DFT results

formula; symmetry; method; result; observed
NbW; P4/nmm; DFT (PBEsol); "lowest optical phonon at the zone centre (negative if imaginary) 134.0 cm⁻¹; mean linear thermal expansion coefficient at 300 K 5.388 10⁻⁶/K; mean Grüneisen parameter at 300 K 1.663; heat capacity at constant pressure at 300 K 48.10 J/(mol K); entropy at 298.15 K 62.90 J/(mol K)"; -
TiCoCuAl; Pmmm; DFT (PBEsol); "lowest optical phonon at the zone centre (negative if imaginary) 100.6 cm⁻¹; mean linear thermal expansion coefficient at 300 K 11.38 10⁻⁶/K; mean Grüneisen parameter at 300 K 1.860; heat capacity at constant pressure at 300 K 95.12 J/(mol K); entropy at 298.15 K 116.76 J/(mol K)"; -
antifluorite Ca2Sn; -; PET-OMAD-S (machine-learned potential); "lowest optical phonon at the zone centre (negative if imaginary) 142.2 cm⁻¹; mean linear thermal expansion coefficient at 300 K 15.41 10⁻⁶/K; mean Grüneisen parameter at 300 K 1.381; heat capacity at constant pressure at 300 K 73.92 J/(mol K); entropy at 298.15 K 122.64 J/(mol K)"; -
calcite-type CdCO3; -; PET-OMAD-S (machine-learned potential); "lowest optical phonon at the zone centre (negative if imaginary) 89.44 cm⁻¹; mean linear thermal expansion coefficient at 300 K 10.21 10⁻⁶/K; mean Grüneisen parameter at 300 K 1.203; heat capacity at constant pressure at 300 K 82.25 J/(mol K); entropy at 298.15 K 98.00 J/(mol K)"; linear thermal expansion coefficient = 18.98 10⁻⁶/K (calcite type, along c, 298 K), heat capacity = 82.39 J/(mol K) (G0_2 (calcite type), 298.15 K), standard entropy = 25.2 cal/(mol K) (298 K)
TlAlPAs; R3m; r2SCAN meta-GGA; "lowest optical phonon at the zone centre (negative if imaginary) 51.78 cm⁻¹; mean linear thermal expansion coefficient at 300 K 5.601 10⁻⁶/K; thermal expansion coefficient across the c axis at 300 K 5.341 10⁻⁶/K; thermal expansion coefficient along the c axis at 300 K 6.122 10⁻⁶/K; mean Grüneisen parameter at 300 K 0.730; heat capacity at constant pressure at 300 K 90.36 J/(mol K)"; -
arsenopyrite-type RuSbS; -; DFT (PBEsol); "lowest optical phonon at the zone centre (negative if imaginary) 105.3 cm⁻¹; mean linear thermal expansion coefficient at 300 K 6.338 10⁻⁶/K; mean Grüneisen parameter at 300 K 1.406; heat capacity at constant pressure at 300 K 67.14 J/(mol K); entropy at 298.15 K 76.86 J/(mol K)"; -
MnCo; P-6m2; r2SCAN meta-GGA; "lowest optical phonon at the zone centre (negative if imaginary) 213.5 cm⁻¹; mean linear thermal expansion coefficient at 300 K 8.101 10⁻⁶/K; thermal expansion coefficient across the c axis at 300 K 6.359 10⁻⁶/K; thermal expansion coefficient along the c axis at 300 K 11.58 10⁻⁶/K; mean Grüneisen parameter at 300 K 1.928; heat capacity at constant pressure at 300 K 47.06 J/(mol K)"; -
InAl2P3; I-4m2; DFT (PBEsol); "lowest optical phonon at the zone centre (negative if imaginary) 84.28 cm⁻¹; mean linear thermal expansion coefficient at 300 K 3.411 10⁻⁶/K; mean Grüneisen parameter at 300 K 0.506; heat capacity at constant pressure at 300 K 128.34 J/(mol K); entropy at 298.15 K 149.46 J/(mol K)"; -
Pd2SSe; P-4m2; r2SCAN meta-GGA; "lowest optical phonon at the zone centre (negative if imaginary) 99.15 cm⁻¹; mean linear thermal expansion coefficient at 300 K 4.953 10⁻⁶/K; mean Grüneisen parameter at 300 K 0.732; heat capacity at constant pressure at 300 K 91.88 J/(mol K); entropy at 298.15 K 127.04 J/(mol K)"; -
AlN; P42/mnm; PET-OMAD-S (machine-learned potential); "lowest optical phonon at the zone centre (negative if imaginary) 137.5 cm⁻¹; mean linear thermal expansion coefficient at 300 K 3.194 10⁻⁶/K; mean Grüneisen parameter at 300 K 0.733; heat capacity at constant pressure at 300 K 31.04 J/(mol K); entropy at 298.15 K 21.66 J/(mol K)"; AlN (P63mc): linear thermal expansion coefficient = 4.6 10⁻⁶/K (98% AlN ceramic), heat capacity = 30.26 J/(mol K) (ceramic, 300 K), standard entropy = 20.2 J/(mol K) (298.15 K, evaluated compilation)
chalcopyrite-type CuPN2; -; PET-OMAD-S (machine-learned potential); "lowest optical phonon at the zone centre (negative if imaginary) 111.5 cm⁻¹; mean linear thermal expansion coefficient at 300 K 7.069 10⁻⁶/K; mean Grüneisen parameter at 300 K 1.603; heat capacity at constant pressure at 300 K 66.16 J/(mol K); entropy at 298.15 K 65.40 J/(mol K)"; -
ZrNiCuAl; F-43m; r2SCAN meta-GGA; "lowest optical phonon at the zone centre (negative if imaginary) 120.3 cm⁻¹; mean linear thermal expansion coefficient at 300 K 11.13 10⁻⁶/K; mean Grüneisen parameter at 300 K 1.890; heat capacity at constant pressure at 300 K 95.92 J/(mol K); entropy at 298.15 K 130.40 J/(mol K)"; -
LaAuOS; Cmme; DFT (PBEsol); "lowest optical phonon at the zone centre (negative if imaginary) 38.61 cm⁻¹; mean linear thermal expansion coefficient at 300 K 11.48 10⁻⁶/K; mean Grüneisen parameter at 300 K 1.473; heat capacity at constant pressure at 300 K 91.44 J/(mol K); entropy at 298.15 K 131.44 J/(mol K)"; -
MoAs2; C2/m; PET-OMAD-S (machine-learned potential); "lowest optical phonon at the zone centre (negative if imaginary) 138.6 cm⁻¹; mean linear thermal expansion coefficient at 300 K 9.420 10⁻⁶/K; mean Grüneisen parameter at 300 K 1.727; heat capacity at constant pressure at 300 K 70.53 J/(mol K); entropy at 298.15 K 88.05 J/(mol K)"; -
Ca3NF3; Pm-3m; r2SCAN meta-GGA; "lowest optical phonon at the zone centre (negative if imaginary) 138.1 cm⁻¹; mean linear thermal expansion coefficient at 300 K 11.47 10⁻⁶/K; mean Grüneisen parameter at 300 K 1.237; heat capacity at constant pressure at 300 K 154.00 J/(mol K); entropy at 298.15 K 167.16 J/(mol K)"; -
LaAuSn; F-43m; r2SCAN meta-GGA; "lowest optical phonon at the zone centre (negative if imaginary) 104.3 cm⁻¹; mean linear thermal expansion coefficient at 300 K 11.82 10⁻⁶/K; mean Grüneisen parameter at 300 K 1.857; heat capacity at constant pressure at 300 K 74.70 J/(mol K); entropy at 298.15 K 136.77 J/(mol K)"; -